intermetallic Au6Cu5 (Immm), substitutional cadmium impurity at the gold site (next to 5 Au and 6 Cu), sublattice concentration 1/18 by GGA-PBEsol => substitution energy -0.15 eV
bilayer Mg3Si2O5(OH)4 by r2SCAN+rVV10 (remark: this method failed a lab check: normal stiffness) => normal stiffness 75.4 GPa/nm
27R-SiC (R3m), Al on Si's site, site 3a at 0 0 0.44, in the growth that favours it most by r2SCAN with HSE06 band edges (remark: further charges may be stable) => formation energy with Fermi level at valence band top (charge -1) 2.16 eV
monoclinic Ga2O3(100)/tetragonal InPS4(100) junction by r2SCAN+rVV10 => work of separation 0.224 J/m², shortest distance across 2.87 Å, interface dipole 0.379 eV
PaNCl (Pmmn) by r2SCAN+rVV10 => hole mass within layers 3.2 m_e, hole density of states mass 11 m_e, effective density of valence states at 300 K 8.7e+20 per cm³, distance to the next valence band of its spin 0.00 eV, distance to the valence top of the other spin 2.78 eV
SrHfV2O8 (C2/m), -1.5% uniaxial strain along [001] by HSE06+BSE => binding energy of the lowest direct exciton 1.365 eV, energy of the lowest bright exciton 3.448 eV, refractive index at 589 nm with excitons 2.037
intermetallic BaCuInSn (R3m) by GGA-PBEsol => lowest optical phonon at the zone centre (negative if imaginary) 76.14 cm⁻¹, resistivity from phonons at 300 K (in the basal plane) 30.66 μΩ cm, resistivity from phonons at 300 K (along c) 98.26 μΩ cm, electron-phonon coupling constant λ 0.368, electrons' mean free path at 300 K 8.072 nm
barium samarium copper sulfide (BaSmCuS3) (Cmcm) by r2SCAN + SOC => undoped conductivity over relaxation time (a, 900 K) 0.0024 ×10¹⁸ per Ω m s, undoped conductivity over relaxation time (b, 900 K) 0.00097 ×10¹⁸ per Ω m s, undoped conductivity over relaxation time (c, 900 K) 0.00095 ×10¹⁸ per Ω m s
intermetallic Rh8Zn (I4/mmm) by r²SCAN => resistivity times mean free path along worst axis 7.87 ×10⁻¹⁶ Ω m², spin polarisation of current 34 %
strontium yttrium oxide (Sr2Y2O5) (P4/mmm) by r²SCAN (remark: doubtful) => hole mass (harmonic mean over directions) 1.311 m_e
Cr3Mn (P4/mmm) by r²SCAN => interband ε2 (3 eV) 19, interband ε2 (5 eV) 11
intermetallic NaMgBi (P4/nmm) by r2SCAN+rVV10 => distance to the next valence band 0.00 eV
rubidium radium cadmium oxide (Rb2RaCd2O4) (C2/m) by r²SCAN => hole mass (along b) 2.3 m_e, hole mass (at 11° from c) 4.2 m_e, hole mass (at 11° from the normal to the bc plane) 7.2 m_e
copper magnesium iron oxide (Cu3MgFe2O8) (C2/m) by r2SCAN+U => bulk modulus 185 GPa
sodium yttrium neptunium selenide (Na2YNpSe4) (P2/m) by r2SCAN+rVV10 => hole mass (along b) 0.25 m_e
double perovskite Sr2CaMoO6 by r²SCAN => r2SCAN gap without the coupling 2.78 eV [experiment: band gap = 2.7 eV (powder, diffuse reflectance)]